K2NaYCl6 (R-3), +1.5% biaxial strain in the (0001) plane; SevenNet-0 (machine-learned potential); volume: 31 Å³ per atom
KTaF6 (P42/mcm); r²SCAN; volume: 17 Å³ per atom
HfNb3Ru4 (Pmmm, No. 47); r²SCAN; states at Fermi level with spin-orbit coupling: 0.98 per eV per atom; cohesive energy with spin-orbit coupling: 6.56 eV/atom
Y3Sc3Ni (C2/m, No. 12); r²SCAN; field gradient Vzz (Ni): 6.90 ×10²¹ V/m²; field gradient's asymmetry (Ni): 0.14; quadrupole coupling size (Ni): 27.0 MHz; highest NQR line (Ni): 13.6 MHz
MnTiIrO6 (Cmm2, No. 35); r2SCAN+U; formation energy: -2.0 eV per atom
C15 UMn2; r²SCAN; shear modulus: 66.1 GPa; Young's modulus: 150 GPa; Poisson ratio: 0.13; density: 11.8 g/cm³; hydrostatic bulk modulus: 68.1 GPa; universal anisotropy index: 0.01 [expt.: density 12.57 g/cm³ (C15)]
Co2AlSi2 (P-3m1, No. 164); r²SCAN; resistivity at 300 K: 8 μΩ cm
Sn3S2Se4 (P-3m1, No. 164), ordering with P-3m1 symmetry, 17% of pairs unlike; HSEsol; computed band gap: 1.3 eV
BiMgO2F (P21/m, No. 11); HSE; computed least direct gap: 4.97 eV; computed band gap with spin-orbit coupling: 4.61 eV; computed least direct gap with spin-orbit coupling: 4.70 eV
2H-GaP, at 1.5 GPa; evGW0@PBEsol; computed smallest direct gap: 2.323 eV [expt.: GaP (P63mc): band gap 2.19 eV (nanostructure, film, 10 K, photoluminescence excitation)]
(100) FeCo surface (Fd-3m, No. 227), terminated by FeCo over FeCo; r²SCAN; moment within spheres of topmost atoms (Fe): 3.15 μB; moment within spheres of topmost atoms (Co): 2.05 μB
TlPuSn2Cl8 (P-1, No. 2); r2SCAN+U; nearest neighbours (Sn–Cl): 2.52 Å; nearest neighbours (Pu–Cl): 2.71 Å; nearest neighbours (Tl–Cl): 3.16 Å